Table 2. Electron affinity of some elements
Element	EA (eV)
tantalum	0.33
tungsten	0.82
rhenium	0.060
osmium	1.08